[HSE06] Rb2NaRhI4Br2 (space group C2/m): calculated smallest direct gap = 2.477 eV
[r2SCAN] Cs4Au3Ag (space group Pmm2), neutral Au vacancy (site 3 of 3), 32-atom cell: largest shift of a host atom = 0.139 Å
[r2SCAN] Cs2NaGdF6 (space group Fm-3m): energy above hull = 0.0 meV/atom, cohesive energy = 4.72 eV/atom, density = 4.96 g/cm³
[HSE06] HZO (HfZrO4) (space group Pc), strontium-tantalum pair (Sr_Hf–Ta_Hf), compositionally ordered alloy (remark: the host may rearrange around Sr_Hf–Ta_Hf(+2); the host may rearrange around Sr_Hf(+1)): binding energy (positive if they attract) (Sr_Hf(+1) + Ta_Hf(+1) → Sr_Hf–Ta_Hf(+2)) = 0.13 eV
[r2SCAN+rVV10] Sr4Ge2Bi5 (space group P2/m): plasma frequency = 4.21 eV, rms Fermi velocity = 7.19 ×10⁵ m/s, resistivity times mean free path = 21.0 ×10⁻¹⁶ Ω m², lowest plasma frequency = 3.56 eV, highest plasma frequency = 4.86 eV, resistivity times mean free path along best axis = 18.0 ×10⁻¹⁶ Ω m²
[r2SCAN+rVV10 shifted to the HSE06 gap] CsK2ScCl6 (space group R3): refractive index at 589 nm (across c) = 1.63, refractive index at 589 nm (along c) = 1.62
[r2SCAN] Y3Ir2Ga9 (space group Immm): states at Fermi level with spin-orbit coupling = 0.25 per eV per atom
[HSE06] NH5VSe2O7 (space group P21/m): calculated least direct gap = 3.70 eV
[r2SCAN] TiP-type HfAs (remark: without LO-TO splitting): top optical phonon = 246 cm-1
[PET-OMat-S (machine-learned potential)] Hf2AgNi3Al2 (space group P-4m2): lowest optical phonon at the zone centre (negative if imaginary) = 35.99 cm⁻¹
[r2SCAN] FrSr2Ta3O10 (space group P4/mmm): mean Bader basin volume (Fr) = 37.5 Å³, mean Bader basin volume (Sr) = 15.8 Å³, mean Bader basin volume (Ta) = 9.3 Å³, mean Bader basin volume (O) = 14.5 Å³
[r2SCAN+U] Sr2CoPoO6 (space group P21/c): field gradient Vzz (Sr) = -4.80 ×10²¹ V/m², field gradient's asymmetry (Sr) = 0.63, quadrupole coupling size (Sr) = 35.4 MHz, highest NQR line (Sr) = 5.70 MHz, field gradient Vzz (Co) = 8.16 ×10²¹ V/m², field gradient's asymmetry (Co) = 0.23
[r2SCAN] CaMgCo2Ge2 (space group P-3m1): states at the Fermi level per eV per atom of its element (Ca 3d) = 0.25, states at the Fermi level per eV per atom of its element (Co 3d) = 0.84, states at the Fermi level per eV per atom of its element (Ge 4s) = 0.025, states at the Fermi level per eV per atom of its element (Ge 4p) = 0.31
[r2SCAN] CaLa4Al5 (space group P4/mmm): bulk modulus = 48 GPa
[r2SCAN] CaGa2SnO6 (space group R-3): quadrupole coupling size (O) = 2.45 MHz, highest NQR line (O) = 0.706 MHz
[r2SCAN] Ca2Co2RhIr2B4 (space group Fmmm): quadrupole coupling size (B) = 0.930 MHz, highest NQR line (B) = 0.472 MHz
[r2SCAN] La3AuSnS7 (space group P63): calculated least direct gap with spin-orbit coupling = 2.19 eV
[MACE-MPA-0 (machine-learned potential)] spinel cadmium indate (space group Fd-3m): volume = 14.5 Å³/atom; vs experimental value: volume 13.75 Å³/atom (diffraction)
[r2SCAN+rVV10] AlSe2 (space group C2/m): nearest neighbours (Al–Se) = 2.42 Å, nearest neighbours (Se–Se) = 2.43 Å
[HSE06] Bi6MnTe10 (space group R-3m): calculated band gap = 0.91 eV
[r2SCAN with HSE06 band edges] BaPd(SO4)2 (space group C2/m), fluorine substitutional on oxygen, Wyckoff position 4i (0.36, 0, 0.03), at the chemical potential limit that most favours the defect: formation energy with Fermi level at valence band top (charge +1) = -0.76 eV, formation energy with Fermi level at valence band top (charge 0) = 1.39 eV, formation energy with Fermi level at valence band top (charge -1) = 3.61 eV
[RPBE] Ba2B6O9(OH)4 (space group P21): lattice constant a = 7.127 Å, lattice constant b = 8.896 Å, lattice constant c = 8.772 Å, cell angle β = 101.41 degrees
[r2SCAN+rVV10] antifluorite sodium telluride: highest phonon frequency = 207 cm-1, highest longitudinal phonon frequency at gamma = 190 cm-1, mean phonon frequency = 124 cm-1, Debye temperature of the mean phonon frequency = 238 K, widest phonon gap = 17 cm-1, zero point energy = 23.1 meV/atom
[r2SCAN+U] NaZnCrO4 (space group I-4): net moment = 0.14 μB/atom
[r2SCAN] Y2GaP (space group Cmcm): electron phonon coupling lambda = 0.28, three lowest branches share of lambda = 22 %, superconducting temperature = 0.00 K, superconducting temperature anisotropic = 0.00 K, Sommerfeld coefficient with phonon enhancement = 5.2 mJ/(K² mol of formula units), states of both spins at Fermi level = 0.43 per eV per atom
[r2SCAN] (103) Pt2ZnAl surface (space group P4/mmm): work function = 4.67 eV
[r2SCAN] Y2HfNiCu2Al3 (space group Amm2): quadrupole coupling size (Cu) = 10.4 MHz, highest NQR line (Cu) = 5.20 MHz
[r2SCAN+rVV10 shifted to the HSE06 gap] K3TbY2S6 (space group C2/m): refractive index at long wavelengths = 2.15, electronic permittivity = 4.61, refractive index at 589 nm = 2.24, birefringence at long wavelengths = 0.097, birefringence at 589 nm = 0.122, Abbe number = 16
[r2SCAN with HSE06 band edges] pectolite (NaCa2Si3O8(OH)), lithium substitutional on calcium, Wyckoff 2i, at 0.36 0.42 0.15 in direct coordinates (remark: further charges may be stable): unpaired electrons (charge 0) = 1, unpaired electrons (charge -1) = 0.00
[HSE06] Ga2AlP3 (space group I-4m2), external pressure of 6 GPa: calculated band gap = 2.17 eV
[LDA] InAl2P3 (space group I-4m2), under uniaxial strain of +2% in the [001] direction: calculated band gap = 1.37 eV
[HSE06] low quartz (silica), magnesium-sulfur pair (Mg_Si–S_O): transition level above valence band (+2/0) = 2.61 eV, transition level below conduction band (+2/0) = 5.17 eV, transition level above valence band (0/-1) = 4.04 eV, transition level below conduction band (0/-1) = 3.75 eV, transition level above valence band (-1/-2) = 4.42 eV, transition level below conduction band (-1/-2) = 3.36 eV